[r²SCAN] Fe₅Ga (space group No. 65): lowest optical-branch frequency at the BZ center (negative for an imaginary mode) = 106.8 cm^-1
[GGA-PBEsol] Ir₅RhSi₄ (space group No. 12), +1.2% biaxial strain in the (001) plane: lowest optical-branch frequency at the BZ center (negative for an imaginary mode) = 78.74 cm^-1
[r²SCAN] CrB-type GaSc: lowest optical-branch frequency at the BZ center (negative for an imaginary mode) = 109.4 cm^-1, electron-phonon coupling constant λ = 0.364, conduction-electron mean free path at 300 K = 4.436 nm
[r²SCAN] AlN₄Sc₂Y (space group No. 47): lowest optical-branch frequency at the BZ center (negative for an imaginary mode) = -195.6 cm^-1
[GGA-PBEsol] ordered Al₀.₆Ga₀.₄Sb₀.₄As₀.₆ (space group No. 8), +1% biaxial strain in the (001) plane: lowest optical-branch frequency at the BZ center (negative for an imaginary mode) = 51.35 cm^-1
[GGA-PBEsol] Ca₃GaHg₂ (space group No. 123): lowest optical-branch frequency at the BZ center (negative for an imaginary mode) = 48.33 cm^-1
[PET-MAD-S 1.6 (machine-learned potential)] ordered Mg₀.₂Zn₀.₈Te (space group No. 119): lowest optical-branch frequency at the BZ center (negative for an imaginary mode) = 39.05 cm^-1
[PET-MAD-S 1.6 (machine-learned potential)] PtV₅ (space group No. 65): lowest optical-branch frequency at the BZ center (negative for an imaginary mode) = 120.8 cm^-1
[GGA-PBEsol] Al₃IrMo₃Ru (space group No. 156): lowest optical-branch frequency at the BZ center (negative for an imaginary mode) = 109.0 cm^-1, phonon-limited in-plane resistivity ρab at 300 K = 38.42 μΩ cm, c-axis electron-phonon resistivity at 300 K = 101.6 μΩ cm, electron-phonon coupling constant λ = 0.352, conduction-electron mean free path at 300 K = 5.101 nm
[rVV10] Pd₃Se₅Te (space group No. 156), on the lattice of Pt3TeSe5: lowest optical-branch frequency at the BZ center (negative for an imaginary mode) = 25.36 cm^-1
[PET-OMAD-S+D3(BJ) (machine-learned potential)] BBr3 (space group P63/m), at 4 GPa: lowest optical-branch frequency at the BZ center (negative for an imaginary mode) = 50.50 cm^-1
[GGA-PBEsol] Al₂B₂CaO₇ (space group No. 155), at 4 GPa: lowest optical-branch frequency at the BZ center (negative for an imaginary mode) = -52.05 cm^-1, ε∞ (isotropic average) = 2.548, polarization-averaged long-wavelength refractive index = 1.596, birefringence n∥ − n⊥ relative to the optic axis = -0.078
[GGA-PBEsol] F₆SrTi (space group No. 166), -1.5% biaxial strain in the (0001) plane: lowest optical-branch frequency at the BZ center (negative for an imaginary mode) = -48.72 cm^-1, ε∞ (isotropic average) = 2.707, polarization-averaged long-wavelength refractive index = 1.645, birefringence n∥ − n⊥ relative to the optic axis = 0.040
[EAM (force field)] Ta₄W (space group No. 166), -4.5% uniaxial strain along [11-20], other dimensions held: lowest optical-branch frequency at the BZ center (negative for an imaginary mode) = 114.1 cm^-1
[r²SCAN] ClISr (space group No. 129), on the lattice of SrBrI: lowest optical-branch frequency at the BZ center (negative for an imaginary mode) = 26.13 cm^-1, ε∞ (isotropic average) = 3.457, polarization-averaged long-wavelength refractive index = 1.859, birefringence n∥ − n⊥ relative to the optic axis = -0.009
[GFN1-xTB (tight binding)] SiGe3 (space group R3m): lowest optical-branch frequency at the BZ center (negative for an imaginary mode) = 46.67 cm^-1
[GGA-PBEsol] CaTiO3 (space group R-3), on the lattice of CaZrO3: lowest optical-branch frequency at the BZ center (negative for an imaginary mode) = 155.8 cm^-1, ε∞ (isotropic average) = 4.648, polarization-averaged long-wavelength refractive index = 2.156, birefringence n∥ − n⊥ relative to the optic axis = -0.298 [measured: unstrained CaTiO3 (Pnma): refractive index 2.403 (single crystal, at 589 nm); unstrained CaTiO3 (perovskite, Pnma): electronic permittivity 6.3; unstrained CaTiO3 (perovskite, orthorhombic, Pnma): size of the birefringence 0.002 (single crystal, at 589 nm)]
[optB88-vdW] marcasite-type N₂Ru: lowest optical-branch frequency at the BZ center (negative for an imaginary mode) = 183.9 cm^-1
[GGA-PBEsol] AlLu (space group No. 221), +1.6% uniaxial strain along [001]: lowest optical-branch frequency at the BZ center (negative for an imaginary mode) = 241.6 cm^-1
[GGA-PBEsol] ordered Cs₀.₅Rb₀.₅GeF₃ (space group No. 6): lowest optical-branch frequency at the BZ center (negative for an imaginary mode) = 32.75 cm^-1, ε∞ (isotropic average) = 2.471, polarization-averaged long-wavelength refractive index = 1.572
[MACE-MPA-0 (machine-learned potential)] Bi₂O₆PbTi (space group No. 146), on the lattice of PbBi2ZrO6: lowest optical-branch frequency at the BZ center (negative for an imaginary mode) = 57.58 cm^-1
[r2SCAN+D4] AlBLi₂Se₄ (space group No. 82): lowest optical-branch frequency at the BZ center (negative for an imaginary mode) = 84.53 cm^-1, ε∞ (isotropic average) = 5.128, polarization-averaged long-wavelength refractive index = 2.265, birefringence n∥ − n⊥ relative to the optic axis = 0.048
[r²SCAN] Co₃Ga₄Mn (space group No. 123), +3% uniaxial strain along [001], other dimensions held: lowest optical-branch frequency at the BZ center (negative for an imaginary mode) = 79.14 cm^-1
[r²SCAN] ordered Hg₀.₅Cd₀.₅C₂N₂S₂ (space group No. 82), +3% uniaxial strain along [100], other dimensions held: lowest optical-branch frequency at the BZ center (negative for an imaginary mode) = 28.76 cm^-1, ε∞ (isotropic average) = 3.352, polarization-averaged long-wavelength refractive index = 1.831 [measured: unstrained Hg0.5Cd0.5C2N2S2 (I-4): refractive index 1.728 (at 1060 nm, along c, 300 K)]